compound	cell volume V (experimental) [Å³]
YbTe (NaCl type, Fm-3m, 8 atoms per cell, 298 K)	257
Sc (P63/mmc, 2 atoms per cell, diffraction)	50